r²SCAN run on schafarzikite-type ZnSb₂O₄ (remark: without LO-TO splitting) finished: highest phonon wavenumber at q = 0 (without LO–TO splitting) = 740 1/cm; vs lab value: highest zone-centre phonon 676 cm⁻¹ (micro-Raman)
HSE run on Ti₂GaC in No. 160 (remark: without LO-TO splitting) finished: highest phonon wavenumber at q = 0 (without LO–TO splitting) = 673 1/cm
PET-OMat-S (machine-learned potential) run on Ce₃Tl₃Se₂STe₃ in No. 8 (remark: without LO-TO splitting) finished: highest phonon wavenumber at q = 0 (without LO–TO splitting) = 189 1/cm
GGA-PBEsol run on Sr₂Ru₄Si₃Ge in No. 38, under an applied pressure of 7.5 GPa (remark: without LO-TO splitting) finished: highest phonon wavenumber at q = 0 (without LO–TO splitting) = 423 1/cm